First-principles data

When melt-quenched amorphous aluminum silicon oxynitride (Si/(Al+Si) = 0.2, N/(N+O) = 0.5) is calculated with r2SCAN+rVV10 (remark: a learned potential made the glass), the density d is 3.04 g/cm3.
When tetragonal SrNa₂SiTe₄ (I-42m, #121) is calculated with r2SCAN, the ρ_calc is 4.086 g/cm3, the average nearest-neighbour interatomic distance is 2.765 Å, the a is 8.149 Å, the unit-cell edge length c is 8.226 Å and the mean bond length between the Na site and its 5 nearest neighbours is 3.267 Å.
As measured, InNbO4 (P2/c) has a = 4.836, b = 5.771, c = 5.144 Å (powder X-ray diffraction, on the paper's own axes). We ran r2SCAN on monoclinic indium niobate (P2/c, #13) and found that its ρ_calc is 6.201 g/cm3, its average nearest-neighbour interatomic distance is 1.955 Å, its a is 4.863 Å, its lattice constant b is 5.803 Å, its unit-cell edge length c is 5.158 Å and its angle β between the conventional lattice vectors a and c is 91.02 deg.
We ran r2SCAN on tetragonal Ti₅Mn₄Ir (P4/mmm, #123) and found that its ρ_calc is 7.86 g/cm3.
We ran r2SCAN on rhombohedral KZn₄P₃ (R-3m, #166) and found that its ρ_calc is 4.10 g/cm3, its energy relative to competing phases is -8 meV atom⁻¹ and its E_coh per atom is 2.52 eV atom⁻¹.
We ran r2SCAN on rhombohedral Hf₂Ta₃Rh (R-3m, #166) and found that its ρ_calc is 14.65 g/cm3, its average nearest-neighbour interatomic distance is 2.829 Å, its a is 5.523 Å, its unit-cell edge length c is 12.91 Å and its mean bond length between the Ta site and its 12 nearest neighbours is 2.954 Å.
We ran r2SCAN+rVV10 on amorphous B58Al42 oxide (remark: a learned potential made the glass) and found that its volumetric mass density is 2.438 g/cm3, its Young's modulus of elasticity is 74.865 GPa, its mean cationic coordination number ⟨CN⟩ is 3.662, its bond length (mean) is 1.595 Å and its energy of formation ΔEf is -2.785 eV atom⁻¹.
We ran r2SCAN on Sr2LaBiO6 (P21/c) and found that its ρ_calc is 6.47 g/cm3, its energy relative to competing phases is -16 meV atom⁻¹ and its E_coh per atom is 5.28 eV atom⁻¹.
When melt-quenched amorphous Ga₀.₆₆Zn₀.₁₈In₀.₀₈Sn₀.₀₈O₁.₄₅ is calculated with r2SCAN+rVV10 (remark: a learned potential made the glass), the density d is 5.59 g/cm3.
We ran r2SCAN on Ti2TaTl (P4/mmm) and found that its ρ_calc is 10.76 g/cm3, its energy relative to competing phases is 15 meV atom⁻¹, its E_coh per atom is 4.89 eV atom⁻¹ and its DOS(EF) is 0.74 per eV per atom.
We ran r2SCAN on orthorhombic Ag₂HgPbSe₂Te₂ (Fmm2, #42) and found that its ρ_calc is 6.761 g/cm3, its average nearest-neighbour interatomic distance is 2.690 Å, its a is 8.847 Å, its lattice constant b is 9.088 Å, its unit-cell edge length c is 12.67 Å and its mean bond length between the Pb site and its 4 nearest neighbours is 2.815 Å.
We ran r2SCAN+rVV10 on orthorhombic Tl₃AgI₄ (Pmmn, #59) and found that its ρ_calc is 6.96 g/cm3, its energy relative to competing phases is 26 meV atom⁻¹ and its E_coh per atom is 2.60 eV atom⁻¹.